Simulation summary

rhombohedral Sb (space group R-3m), +1% biaxial strain in the (0001) plane
functional: DFT-PBEsol
lattice constant a: 4.363 Å
lattice constant c: 10.95 Å
density: 6.720 g/cm³
mean distance to the nearest neighbour: 2.938 Å
shortest distance from Sb to its first shell of neighbours: 2.938 Å
longest distance from Sb to its first shell of neighbours: 2.938 Å
expt.: unstrained Sb (grey, rhombohedral, R-3m): a = 4.308 Å; unstrained Sb (metallic, hexagonal, R-3m): density = 6.684 g/cm³

cubic niobium monocarbide, pressure: 2.5 GPa
functional: DFT-PBEsol
lattice constant a: 4.437 Å
density: 7.979 g/cm³
mean distance to the nearest neighbour: 2.218 Å
shortest distance from C to its first shell of neighbours: 2.218 Å
longest distance from C to its first shell of neighbours: 2.218 Å
change in volume: -0.764 %
expt.: NbC (Fm-3m) at ambient pressure: a = 4.469 Å; NbC (NaCl type, Fm-3m) at ambient pressure: density = 7.85 g/cm³ (X-ray density)

B₂NP (space group P3m1, No. 156), pressure: 3 GPa
functional: DFT (r2SCAN)
lattice constant a: 2.877 Å
lattice constant c: 4.840 Å
density: 3.189 g/cm³
mean distance to the nearest neighbour: 1.690 Å
shortest distance from N to its first shell of neighbours: 1.595 Å
longest distance from N to its first shell of neighbours: 1.733 Å

B3N2As (space group I-4m2)
functional: DFT-PBEsol
lattice constant a: 2.833 Å
lattice constant c: 12.14 Å
density: 4.615 g/cm³
mean distance to the nearest neighbour: 1.699 Å
shortest distance from As to its first shell of neighbours: 1.956 Å
longest distance from As to its first shell of neighbours: 1.956 Å